Simulation summary

KPbCo2Cl8 (space group R-3); HSE; computed band gap 0.0 eV
monoclinic LiLaP₄O₁₂ (space group C2/c); HSE; computed band gap 8.1 eV
rhombohedral Ag₃Bi₃TiS₈ (space group R-3m); HSE; computed band gap 1.2 eV
hexagonal FrAmO₂ (space group P6₃/mmc); HSE; computed band gap 1.8 eV
AlₓB₁₋ₓN (x = 0.867) (space group P6₃mc), random alloy; HSE; computed band gap 5.8 eV
trigonal Ru₂AlSi₂ (space group P-3m1), on the lattice of Co2AlSi2; rMS-RPBEl; computed band gap 0.0 eV
trigonal MgZn₂N₂ (space group P-3m1); r²SCAN+D3(BJ); computed band gap 0.8 eV
tetragonal AgPbTeF (space group P4/nmm), at 3 GPa; HSE; computed band gap 1.4 eV
tetragonal Fe₇Ir (space group I4/mmm); GGA-PBEsol; computed band gap 0.0 eV
rhombohedral Na₄Sn₂Ge₃O₁₂ (space group R-3c); HSE; computed band gap 4.3 eV
wurtzite MgSe (space group P6₃mc); PBEsol+D3(BJ)+SOC; computed band gap 2.6 eV [experiment: MgSe (zincblende, F-43m): band gap = 4.0 eV]
trigonal Ba₃SrNb₂O₉ (space group P-3m1); HSE; computed band gap 4.5 eV
hexagonal TiNiAl (space group P-62m); r²SCAN; computed band gap 0.0 eV
rhombohedral InGa₃P₃As (space group R3m); GW (G₀W₀@r²SCAN); computed band gap 1.2 eV
rhombohedral HgGa₄As₄Te (space group R3m); HISS; computed band gap 0.4 eV
monoclinic Mg₆PdZn₅ (space group P2/m); r²SCAN; computed band gap 0.0 eV
tetragonal Nb₂Ni₄Al₃Ge₃ (space group I4/mmm); r²SCAN+rVV10; computed band gap 0.0 eV
monoclinic ScWGe₂ (space group P2₁/m); r²SCAN; computed band gap 0.0 eV
tetragonal PtS (space group I4/mmm); HSE; computed band gap 1.0 eV [experiment: PtS (tetragonal, B17, P42/mmc): optical gap = 0.8 eV (polycrystal)]
brannerite-type ZnV₂O₆; HSE; computed band gap 3.8 eV [experiment: band gap = 2.09 eV (powder, diffuse reflectance)]
orthorhombic PBr₇ (space group Pnma); HSE; computed band gap 2.4 eV
rhombohedral PbMg₃(CO₃)₄ (space group R32); HSE; computed band gap 6.1 eV
monoclinic Cs₃NbF₇ (space group Cm); HSE; computed band gap 2.2 eV
KLiP2O6 (space group C2/c); HSE; computed band gap 7.3 eV
rhombohedral H₆SeSBr₂ (space group R3m), -1% biaxial strain in the (0001) plane; rev-vdW-DF2 (remark: doubtful: it relaxed to a cell whose proportions differ from the given one's by over 8%); computed band gap 4.1 eV
Ga3B4N4P3 (space group R3m), at 4.5 GPa; SCAN+rVV10; computed band gap 0.0 eV
rhombohedral Rb₂HfCl₆ (space group R-3); AM05; computed band gap 4.1 eV
orthorhombic BiSeI (space group Pnma), on the r2SCAN+rVV10 structure; G₀W₀@r²SCAN; computed band gap 2.3 eV [experiment: band gap = 1.32 eV (SbSI type)]
BaMg4Ga (space group Pmma); r²SCAN; computed band gap 0.0 eV
cubic CuAt (space group F-43m); HSE06+D3; computed band gap 1.4 eV
rhombohedral GdKO₂ (space group R-3m); HSE12s; computed band gap 2.4 eV
cubic Nb₂CrMn (space group Fm-3m), -1% uniaxial strain along [001]; SCAN+rVV10; computed band gap 0.0 eV